Calculated properties

Nb3CrMo4 (P4/mmm, No. 123) / PBEsol (remark: without LO-TO splitting) / highest zone-center phonon frequency 303 cm-1
zinc monoxide (R3m, No. 160) / r2SCAN (remark: without LO-TO splitting) / highest zone-center phonon frequency 553 cm-1; vs experimental value: ZnO (P63mc): highest zone-centre phonon 552 cm⁻¹ (the silent B1 mode, at 10 K, by inelastic neutron scattering, on a single crystal)
ScPd2Sb (Fm-3m, No. 225) / PBEsol (remark: without LO-TO splitting) / highest zone-center phonon frequency 195 cm-1
MnNbO3F (P21/m, No. 11) / r²SCAN+U (remark: without LO-TO splitting) / highest zone-center phonon frequency 918 cm-1
RbK5P2 (P3m1), +1.5% biaxial strain in the (0001) plane, other dimensions held / PET-OMat-S+D3(BJ) (machine-learned potential) (remark: without LO-TO splitting) / highest zone-center phonon frequency 172 cm-1
LiCuHgSiS4 (I-4, No. 82) / LDA (remark: without LO-TO splitting) / highest zone-center phonon frequency 531 cm-1
ordered In0.4Al0.6N (R3m, No. 160), (0001) biaxial strain, ε_∥ = +2%, ε_⊥ = 0 / PBEsol (remark: without LO-TO splitting) / highest zone-center phonon frequency 790 cm-1
L12 Pt3Ti / PBEsol (remark: without LO-TO splitting) / highest zone-center phonon frequency 177 cm-1
caesium hydrogen sulphate (P21/m, No. 11) / r2SCAN (remark: has imaginary modes; without LO-TO splitting) / highest zone-center phonon frequency 1544 cm-1
anhydrous chrome alum (P-3, No. 147) / r²SCAN+U (remark: without LO-TO splitting) / highest zone-center phonon frequency 1283 cm-1
Au3VSSe3 (R3m, No. 160) / LDA (remark: without LO-TO splitting) / highest zone-center phonon frequency 370 cm-1
KPt2Se3 (R-3m, No. 166) / PBEsol (remark: without LO-TO splitting) / highest zone-center phonon frequency 230 cm-1
La3BS6 (Cmc21, No. 36) / r2SCAN (remark: without LO-TO splitting) / highest zone-center phonon frequency 587 cm-1
C6H4KN3O3S (P212121, No. 19) / r²SCAN+rVV10 (remark: without LO-TO splitting) / highest zone-center phonon frequency 3182 cm-1
KHBr2 (R-3m, No. 166), uniaxial [1-100] strain of -3.6%, laterally clamped / HSE06 (remark: without LO-TO splitting) / highest zone-center phonon frequency 747 cm-1
ZnGaVO4 (C2/m) / r²SCAN+U (remark: without LO-TO splitting) / highest zone-center phonon frequency 683 cm-1